Calculated properties

triclinic Nb2SiTe4 in #2 | DFT-HSE06 | calculated bandgap energy 0.37 eV [measured: Nb2SiTe4 (monoclinic layered, P21/c): band gap = 0.3 eV (single crystal, 77 K, ARPES)]